First-principles data

crystal & space group & theory & remark & result & expt. \\
\hline
L12 MnZn3 & Pm-3m & DFT-r2SCAN & - & mean atomic volume 13.8 Å³ per atom & volume 14.38 Å³/atom (diffraction) \\
9R-barium manganite & - & r²SCAN+U shifted to the HSE06 gap & - & index of refraction at 589 nm for light polarized perpendicular to the c-axis 2.33; n_c(589 nm) 2.50 & - \\
Ag₂HgSiSe₂S₂ & C2 & DFT-r2SCAN & signs depend on the cell's orientation & nonlinear optical coefficient d23 -60.2 pm/V; nonlinear optical coefficient d22 -59.1 pm/V; nonlinear optical coefficient d16 -27.4 pm/V; nonlinear optical coefficient d14 -24.3 pm/V & - \\
Sc₂CrTeO₈ & Cmmm & DFT-r2SCAN & - & size of the Cr NMR quadrupolar coupling C_Q 45.2 MHz; highest pure quadrupole resonance frequency of chromium 22.6 MHz; EFG V_zz (Te) 6.21 ×10²¹ V/m²; quadrupole asymmetry parameter for tellurium 0.54 & - \\